Simulation summary

| crystal | symmetry | system | method | result | lab value |
|---|---|---|---|---|---|
| AlCr2TiC2 | P63/mmc, no. 194 | Al 2p core level, reference: aluminium, in space group 225 | r2SCAN | binding energy from the Fermi level 72.20 eV; binding energy shift -0.50 eV; initial state part of the shift -0.71 eV; screening part of the shift 0.21 eV | - |
| PbTl3Sr4 | I4/mmm, no. 139 | - | r2SCAN | net magnetic moment 0.00 μB per atom | - |
| Mg6Cu16Si7-type Ni16Hf6Ge7 | - | - | r2SCAN | vibrational free energy (50 K) 33 meV/atom; vibrational free energy (100 K) 30 meV/atom; vibrational free energy (200 K) 14 meV/atom; vibrational free energy (298 K) -13 meV/atom; vibrational free energy (600 K) -139 meV/atom; vibrational free energy (1000 K) -366 meV/atom | - |
| Al4PdCoY2 | Amm2, no. 38 | - | r2SCAN | mean Bader charge (Y) 1.62 e; mean Bader charge (Co) -3.31 e; mean Bader charge (Pd) -3.27 e; mean Bader charge (Al) 0.84 e | - |
| YTb3Na4Se8 | R-3m, no. 166 | - | r2SCAN+rVV10 | volume 25.2 Å³ per atom | - |
| Fe3CoAs8 | P2/m | - | r2SCAN | states at the Fermi level 0.12 per eV per atom | - |
| L12 Sn3La | Pm-3m, no. 221 | - | r2SCAN | volume 27.7 Å³ per atom | volume = 27.34 Å³/atom (diffraction) |
| Zr6IrGa2 | P-62m | - | r2SCAN | resistivity times mean free path along worst axis 19.6 ×10⁻¹⁶ Ω m² | - |
| Ir5CoMg2B2 | P4/mbm, no. 127 | - | r2SCAN | mean on site force constant (Mg) 102 N/m; mean on site force constant (Co) 183 N/m; mean on site force constant (Ir) 237 N/m; mean on site force constant (B) 179 N/m | - |
| VMo2WS8 | P3m1, no. 156 | Sb dopant on a S site (Sb_S) (site 4 of 8), 1 in every 24 substituted | HSE06+D3(BJ) | net spin moment of the cell 3.875 μB; largest spin moment on one atom 1.250 μB | - |
| CaSO4 | P6222 | at 600 K | r2SCAN | median speed (heat carriers) 3.3 km/s | - |
| I-42d CuGaS2(110) on C2/c Y2SiO5(20-1) | - | - | r2SCAN+rVV10 | work of separation 0.780 J/m²; shortest distance across 1.84 Å; interface dipole 1.60 eV | - |
| Rb3GePSe7 | P-1, no. 2 | As dopant on a Se site (As_Se), Wyckoff position 2i (0.04, 0.93, 0.69) | r2SCAN+rVV10 with HSE06 band edges | emission width at 300 K (electron capture at charge 0) 0.34 eV | - |
| C6H9N3S3 | P63/m, no. 176 | - | r2SCAN+rVV10 | calculated least direct gap 3.20 eV | - |
| CuZnP | C2 | - | r2SCAN | interband onset 1.19 eV; sunlight absorbed by an opaque piece 56 %; daylight through a 10 nm film 24 %; width of hyperbolic range 0.00 eV; mean interband ε2 from 800 to 2500 nm 1.1 | - |
| In2GeS4 | Pnma, no. 62 | In on the Ge site (In_Ge) | r2SCAN with HSE06 band edges | unpaired electrons (charge +1) 0.00; unpaired electrons (charge 0) 1; unpaired electrons (charge -1) 0.00 | - |
| GaIr3La4 | Pmm2, no. 25 | - | r2SCAN | states at the Fermi level per eV per atom of its element (La 5d) 0.51; states at the Fermi level per eV per atom of its element (La 4f) 0.056; states at the Fermi level per eV per atom of its element (Ir 5d) 0.22; states at the Fermi level per eV per atom of its element (Ga 4s) 0.020; states at the Fermi level per eV per atom of its element (Ga 4p) 0.56 | - |
| Sn4PtRh2 | C2/m, no. 12 | - | r2SCAN | mean Bader basin volume (Rh) 19.4 Å³; mean Bader basin volume (Pt) 22.9 Å³; mean Bader basin volume (Sn) 20.3 Å³ | - |
| PuHgAgO5 | C2/c, no. 15 | - | r2SCAN | electron mass (at 5° from [101]) 1.7 m_e; electron mass (at 4° from [10−1]) 6.0 m_e; electron mass (along b) 17 m_e | - |
| Zr2Y2O7 | P21, no. 4 | - | r2SCAN | mean electron effective mass 4.20 electron masses | - |
| SnSr2H8 | C2/m, no. 12 | biaxially strained by -2% in the (001) plane | mBJ | calculated smallest direct gap 4.157 eV | - |
| ordered Cs0.2K0.8H | C2/m, no. 12 | biaxially strained by -1.5% in the (001) plane | sX-LDA | calculated band gap 3.18 eV | - |
| orthorhombic SiS2 | Ibam | -4.5% biaxial strain in the (010) plane | r2SCAN+D4 | onset of strong absorption (10 per μm) 4.497 eV; reflectance at 589 nm 13.65 %; refractive index at 589 nm 2.172; extinction coefficient at 589 nm 0.000; refractive index at 193 nm 3.133; extinction coefficient at 193 nm 1.161 | - |
| D019 PtCo3 | - | - | r2SCAN | reflectance (450 nm) 69 %; reflectance (550 nm) 71 %; reflectance (633 nm) 70 %; reflectance (650 nm) 70 % | - |